Simulation summary

Crystal, Symmetry, Case, Theory, Remark, Result, observed
In2AlGaAs2Sb2, Pm, -1.5% biaxial strain in the (001) plane, GGA-PBEsol, -, lowest optical phonon at the zone centre (negative if imaginary) 38.94 cm⁻¹, -
PtNi7, Cmmm, "+2.4% biaxial strain in the (001) plane, other dimensions held", PET-OMat-S (machine-learned potential), -, "energy relative to the unstrained cell 17.25 meV/atom; mean in-plane stress, positive in tension 9.408 GPa", -
hexagonal Y6FeSb2, #189, -, r²SCAN+rVV10, -, density 5.65 g/cm³; energy above competing phases 24 meV/atom; cohesive energy 4.71 eV/atom; states at Fermi level 0.64 per eV per atom, -
cubic GdB6 (gadolinium hexaboride), #221, -, HSE06+D3, -, isotropic shear modulus 107 GPa; isotropic Young's modulus 271 GPa; isotropic Poisson's ratio 0.262; elastic constant C11 517 GPa; elastic constant C12 26.4 GPa; elastic constant C13 26.4 GPa, "Young's modulus = 209 GPa (polycrystal, 96.7% dense), C11 = 467 GPa (single crystal, 200 K, ultrasonic), C12 = 51 GPa (single crystal, 200 K, ultrasonic)"
orthorhombic Ca2AgZn, #38, -, r²SCAN, -, permittivity at 633 nm (ε1) -10; permittivity at 633 nm (ε2) 8.4, -
cubic Mn2GaSe4, #227, -, r²SCAN, -, mean Bader basin volume (Mn) 11.6 Å³; mean Bader basin volume (Ga) 15.4 Å³; mean Bader basin volume (Se) 29.2 Å³, -
substitutional In impurity (Ge or Si site) at the SiO2/Si0.75Ge0.25(001) interface, -, 1.66 x 10^14 cm^-2, r²SCAN, energies inside the insulator are largely the cost of charging the slab; an idealized interface; this method failed its lab check, "energy relative to the main interface site (in place of Ge, in the interior of Si0.75Ge0.25) 0.16 eV; energy relative to the main interface site (in place of Si, in the interior of Si0.75Ge0.25) 0.12 eV; energy relative to the main interface site (in place of Si, in the sixth atomic layer of Si0.75Ge0.25) 0.07 eV; energy relative to the main interface site (in place of Si, in the third atomic layer of Si0.75Ge0.25) 0.00 eV; energy relative to the main interface site (in place of Ge, in the third atomic layer of Si0.75Ge0.25) 0.00 eV; energy relative to the main interface site (in place of Ge, in the second atomic layer of Si0.75Ge0.25) 0.16 eV", -
Sr2Au7Ga, P-4m2, -, r²SCAN, -, interband ε2 (3 eV) 7.4; interband ε2 (5 eV) 5.5, -
monoclinic C7H8N4S, #4, -, HSE06, -, calculated least direct gap 3.77 eV; calculated band gap with spin-orbit coupling 3.44 eV, -
Y6NiBr10, P-1, -, HSE06 + SOC, -, undoped carriers of each sign (600 K) 4.4e+16 per cm³; undoped carriers of each sign (900 K) 1.6e+18 per cm³, -
orthorhombic KAmNb4O12, #38, -, r²SCAN, -, "sizes of spin moments (with spin-orbit coupling, Am) 5.35 μB; net spin moment (with spin-orbit coupling) 5.83 μB per formula unit", -
orthorhombic CuHg2AlTe4, #31, -, "AMSET without the carriers' screening of phonons (r²SCAN's bands fitted to HSE06's, with spin-orbit coupling)", -, mobility of electrons at 300 K by AMSET 750 cm²/(V s); peak power factor with electrons at 300 K by AMSET 3.6 μW/(cm K²); Seebeck coefficient with 10¹⁹ electrons per cm³ at 300 K by AMSET -65 μV/K; peak figure of merit with electrons at 300 K for an assumed lattice 0.10; mobility of electrons at 300 K by AMSET along the second-best axis 686 cm²/(V s); rate at which polar phonons scatter electrons in the pure crystal at 300 K 26.3 per ps, -